Q: What does the Hubbard-I limit (on PBEsol, with multiplets scaled to measurement) give for Eu₃Rh₈B₆ (Fmmm, #69)?
A: The f-ion oxidation state (Hubbard-I) is 2.

Q: What does the Hubbard-I limit (on PBEsol, with multiplets scaled to measurement) give for CeNb2O6 (Cmmm)?
A: The f-ion oxidation state (Hubbard-I) is 3 and the Hubbard-I excitation energy for fⁿ → fⁿ⁺¹ + valence-band hole is 4.0 eV.

Task: estimate the the Hubbard-I limit (on PBEsol, with multiplets scaled as the lanthanides' are) result for USbN (P4/nmm, #129).
Answer: f-ion oxidation state (Hubbard-I) 4 and Hubbard-I excitation energy for fⁿ → fⁿ⁺¹ + valence-band hole 1.4 eV

Q: What does the Hubbard-I limit (on PBEsol, with multiplets scaled to measurement) give for SmTlPb₂ (P4/mmm, #123)?
A: The f-ion oxidation state (Hubbard-I) is 3 and the Hubbard-I excitation energy for fⁿ → fⁿ⁺¹ + valence-band hole is 0.5 eV.

Task: estimate the the Hubbard-I limit (on PBEsol, with multiplets scaled to measurement) result for Ba₂SmTaO₆ (R3̄, #148).
Answer: f-ion oxidation state (Hubbard-I) 3 and Hubbard-I excitation energy for fⁿ → fⁿ⁺¹ + valence-band hole 4.4 eV

Task: estimate the the Hubbard-I limit (on PBEsol, with multiplets scaled to measurement) result for double perovskite Ba₂PrTaO₆ (C2/m, #12).
Answer: f-ion oxidation state (Hubbard-I) 3 and Hubbard-I excitation energy for fⁿ → fⁿ⁺¹ + valence-band hole 5.6 eV

Task: estimate the the Hubbard-I limit (on PBEsol, with multiplets scaled to measurement) result for LaYbSb (I4/mmm, #139).
Answer: f-ion oxidation state (Hubbard-I) 2